When Ag2CuSnS4 [Fmm2, #42] is calculated with HSEsol, the calculated VBM–CBM gap is 0.00 eV.
When Mn2PdS4 [Fd-3m, #227] is calculated with r²SCAN, the d ln μ/d ln V of the magnetic moment μ is 1.34 and the bulk modulus is 82.1 GPa.
When Cr3Se2S2 [C2/m] is calculated with HSE06, the calculated energy gap for one spin direction is 2.00 eV.
When Sc5TiAl4 [P4/mmm, #123] is calculated with r²SCAN, the ρ × λ (worst axis) is 87.4 ×10⁻¹⁶ Ω m².
We ran r²SCAN on Sr2PtCu3Ga4 [P-4m2] and found that its elastic modulus c11 is 115 GPa, its elastic modulus c12 is 33.4 GPa, its elastic modulus c13 is 68.2 GPa, its elastic modulus c33 is 100 GPa, its elastic modulus c44 is 38.0 GPa and its elastic modulus c66 is 23.5 GPa.
When cobalt(II) telluride [P63/mmc, #194] is calculated with r²SCAN, the d ln μ/d ln V of the magnetic moment μ is 1.24 and the bulk modulus is 80.7 GPa.
When ordered Rb0.5Na0.5FeI4 [P-3, #147] is calculated with r2SCAN+U+rVV10, the net magnetization is 0.00 μB/atom.
We ran r²SCAN on UCo5 [R-3m, #166] and found that its unscreened free-electron (Drude) plasma energy is 2.40 eV, its minimum unscreened plasma energy over polarizations is 1.90 eV, its lowest volume plasmon energy E_p is 11.65 eV, its plasmonic quality factor −ε_1/ε_2 at 633 nm is 0.05, its solar absorptance α_s (opaque) is 37 % and its visible light transmission (VLT) through a 10 nm film is 16 %.
When La3AuTe2 [C2/m, #12] is calculated with r2SCAN+rVV10, the elastic modulus c44 is 30.5 GPa, the elastic modulus c55 is 31.3 GPa, the elastic modulus c66 is 17.4 GPa, the elastic modulus c15 is -11.3 GPa, the elastic modulus c25 is 10.2 GPa and the elastic modulus c35 is -1.8 GPa.
When amorphous 20.3PbO–5.2Bi2O3–4.9Al2O3–69.6SiO2 (mol%) is calculated with r2SCAN+rVV10 (remark: a learned potential made the glass), the minimum thermal conductivity κ_min at 300 K from the Cahill model is 0.72 W/m-K, the high-temperature limit of the Cahill-Pohl minimum thermal conductivity is 0.77 W/m-K, the longitudinal wave velocity is 3.89 km s⁻¹ and the v_T is 2.24 km s⁻¹.
We ran r²SCAN on CuMnPtS4 [Imma] and found that its Drude plasma energy ħΩ_p is 0.72 eV, its root mean square (RMS) electron velocity on the Fermi surface is 2.06 ×10⁵ m/s, its interconnect figure of merit ρλ is 210 ×10⁻¹⁶ Ω m², its ω_p,min is 0.54 eV, its largest principal value of ω_p is 0.95 eV and its resistivity scaling figure of merit ρλ for the best axis is 130 ×10⁻¹⁶ Ω m².
When a substitutional calcium impurity at the hafnium site complexed with a substitutional lutetium impurity at the hafnium site in monoclinic hafnia [P21/c, #14] is calculated with r²SCAN, the minimum computed energy of the pair at 4.54 Å relative to the pair at its shortest separation (total charge -3) is -0.12 eV.
When CuWO4 [P-1] is calculated with r²SCAN, the elastic modulus c11 is 116 GPa, the elastic modulus c12 is 61.7 GPa, the elastic modulus c13 is 31.7 GPa, the elastic modulus c22 is 226 GPa, the elastic modulus c23 is 83.1 GPa and the elastic modulus c33 is 182 GPa.
We ran r2SCAN+SOC on ScHfTi2Sb2(100) [I4mm, #107] (film thickness 5.9 Å) and found that its calculated VBM–CBM gap is 0.00 eV.
When BaIn [Cmcm, #63] is calculated with r²SCAN, the minimum In–In interatomic distance is 3.26 angstrom and the d_NN(Ba–In) is 3.48 angstrom.
We ran r²SCAN on AgGa2O2(AsO4) [C2/c, #15] and found that its arsenic 4s occupation number per atom is 0.5, its As 4s-band center vs. VBM (occupied states) is -9.87 eV, its arsenic 4p occupation number per atom is 1.2, its As 4p-band center vs. VBM (occupied states) is -5.99 eV, its oxygen 2p occupation number per atom is 5.0 and its O 2p-band center vs. VBM (occupied states) is -3.36 eV.
We ran r²SCAN on dimanganese nitride [P42/mnm, #136] and found that its imaginary part of the interband dielectric function at 0.5 eV is 8.8, its imaginary part of the interband dielectric function at 0.75 eV is 9.1, its imaginary part of the interband dielectric function at 1 eV is 17, its imaginary part of the interband dielectric function at 1.25 eV is 21, its imaginary part of the interband dielectric function at 1.5 eV is 17 and its imaginary part of the interband dielectric function at 2 eV is 18.
When ScAu2Al2 [I4/mmm, #139] is calculated with r²SCAN (remark: elastically unstable), the calculated density is 8.87 g/cc.
We ran DD-RSH-CAM on a substitutional niobium impurity at the titanium site in barium tetratitanate [Pmmn, #59] (atomic position 4e: 0.25, 0.54, 0.69) and found that its zero-phonon line for hole capture in charge state 0 is 4.21 eV, its lattice reorganization energy λ (h⁺ capture, initial q = 0) is 1.11 eV, its mean phonon energy of the q → q + 1 hole-capture transition with q = 0 is 95 meV, its lower limit of the Huang-Rhys parameter for hole capture at q = 0 is 11.7, its classical barrier for nonradiative hole capture in charge state 0 is 2.17 eV and its peak photon energy emitted if hole capture by the 0 charge state is radiative is 3.10 eV.
We ran r²SCAN on BaAgAu [P-6m2, #187] and found that its d_NN(Ag–Au) is 2.79 angstrom and its d_NN(Ba–Ag) is 3.52 angstrom.
We ran r²SCAN on HfSnO4 [Cmmm] (at 2.5 GPa) and found that its minimum optical phonon frequency ω_min at the Γ point (imaginary modes negative) is 119.8 cm-1, its isotropic average of the lattice thermal conductivity tensor at 300 K is 35.81 W/m-K and its isotopically pure lattice thermal conductivity κ_pure at 300 K, averaged over x, y and z is 36.54 W/m-K.
We ran PBEsol on a substitutional lead impurity at the gallium site in Zr4GaGe7 [C2, #5] (site fraction 1/4) and found that its average DOS within approximately ±0.4 eV of the Fermi level is 0.239 states/eV per atom.
When Ba2IrO4 [I4/mmm, #139] is calculated with r²SCAN, the Ba-5d N(E_F) per eV per Ba atom is 0.053, the Ir-5d N(E_F) per eV per Ir atom is 1.45 and the O-2p N(E_F) per eV per O atom is 0.25.
We ran r²SCAN on bismuth tetroxide [C2/c, #15] and found that its calculated lowest direct bandgap is 1.672 eV. Measurements on it find an optical gap of 2.0 eV (at an unstated temperature).